{"formula": "Al3GaN4", "sg": "Pmn21", "expt.": "Al0.75Ga0.25N (alloy, wurtzite, P63mc): band gap = 5.25 eV (film, 300 K, deep-UV photoluminescence)", "xc": "HSE06 hybrid DFT", "calculated lowest direct bandgap [eV]": 4.97, "calculated Eg^SOC [eV]": 4.96}
{"formula": "Cl8Fe2LiTl", "sg": "C2/m", "xc": "r2SCAN+U+rVV10", "calculated lowest direct bandgap [eV]": 2.54, "calculated Eg^SOC [eV]": 2.48}
{"formula": "BBi3O9Te", "sg": "P63", "xc": "HSE06 hybrid DFT", "calculated lowest direct bandgap [eV]": 4.14, "calculated Eg^SOC [eV]": 3.58, "calculated smallest direct gap including spin–orbit coupling (SOC) [eV]": 3.65}
{"formula": "CdC6O4Cl2·3H2O", "sg": "C2/c", "xc": "HSE06 hybrid DFT", "calculated lowest direct bandgap [eV]": 2.25, "calculated Eg^SOC [eV]": 2.11}
{"formula": "C5H5N9O6", "sg": "P-1", "xc": "HSE06 hybrid DFT", "calculated lowest direct bandgap [eV]": 3.65, "calculated Eg^SOC [eV]": 3.64}
{"formula": "AgCl4Cu2Rb", "sg": "I222", "xc": "r2SCAN+rVV10", "calculated lowest direct bandgap [eV]": 2.76}
{"formula": "RbKTeO3", "sg": "P-3", "xc": "HSE06 hybrid DFT", "calculated lowest direct bandgap [eV]": 4.93, "calculated Eg^SOC [eV]": 4.75, "calculated smallest direct gap including spin–orbit coupling (SOC) [eV]": 4.93}
{"formula": "Li2RaMg(PO4)2", "sg": "P-3", "xc": "HSE06 hybrid DFT", "calculated lowest direct bandgap [eV]": 7.27, "calculated Eg^SOC [eV]": 7.09, "calculated smallest direct gap including spin–orbit coupling (SOC) [eV]": 7.22}